Calculated properties

K4GeSe4 (P-43n), vacant selenium site (VSe), crystallographic site 24i, (x, y, z) = (0.1, 0.35, 0.61) / DD-RSH-CAM (remark: further charges may be stable) / transition level above valence band (+2/+1) 1.50 eV / transition level below conduction band (+2/+1) 2.93 eV / transition level above valence band (+1/0) 2.01 eV / transition level below conduction band (+1/0) 2.42 eV
TaScCa2O6 (P4/mmm) / SevenNet-0 (machine-learned potential) (remark: without LO-TO splitting) / top optical phonon 809 cm-1
GaZn2Mg3 (Cmmm) / r²SCAN / nearest neighbours (Mg–Zn) 2.82 Å / nearest neighbours (Mg–Ga) 2.85 Å
Gd4C2Cl3 (Pnma) / r²SCAN / electrons per atom (filled shells, Cl 3p) 5.4 / band centre from the Fermi level (filled shells, Cl 3p) -6.04 eV
In2HgSe4 (I-4), holes in the valence band / HSE06 + SOC / highest power factor over relaxation time (with a coefficient of at least 100 microvolt per K, 300 K) 6.8 ×10¹⁰ W/(m K² s)
Sn3Ta4Sc2C3 (C2/c) / r²SCAN / field gradient Vzz (Sc) -0.96 ×10²¹ V/m² / field gradient's asymmetry (Sc) 0.87 / quadrupole coupling size (Sc) 5.09 MHz / highest NQR line (Sc) 1.00 MHz
NbLaO4 (I41/a) / PBEsol ΔSCF, scaled to measurement / estimated energy of Ce³⁺'s lowest 4f-5d absorption 3.31 eV
Ba4KSb3O (I4/mcm) / r2SCAN+rVV10 and r2SCAN / electron Frohlich coupling 2.19 / electron polaron binding 44 meV / electron polaron mass 1.4 m_e / mean longitudinal polar phonon 20 meV
LaIrSn3 (I4mm) / r²SCAN / phonon-limited resistivity at 300 K 32 μΩ cm
Nb7O13 (P-1) / r²SCAN / nearest neighbours (Nb–O) 1.86 Å
Hg4TeS3 (Pmn21), (100) surface / r2SCAN+rVV10 / surface energy 0.2 J/m2
ZnCu2GeS3Te (Cm), applied [001]–[010] shear of +1.5% / SCAN / theoretical smallest direct gap 0.387 eV
jeremejevite (Al6B5O15F3), temperature: 300 K / r²SCAN / lattice thermal conductivity (a) 11 W/(m K) / lattice thermal conductivity (b) 11 W/(m K) / lattice thermal conductivity (c) 24 W/(m K)
B3GaN4 (P3m1) / PBEsol / lowest optical phonon at the zone centre (negative if imaginary) 171.7 cm⁻¹
NaK2H3 (P-3m1) / r²SCAN / electron density of states mass 1.4 m_e / effective density of conduction states at 300 K 4e+19 per cm³ / distance to the next conduction band 1.02 eV / hole mass 4.8 m_e / hole density of states mass 13 m_e / effective density of valence states at 300 K 1.2e+21 per cm³
ZrAl3/Ge(100) Schottky junction / r²SCAN / interface energy 1.04 J/m²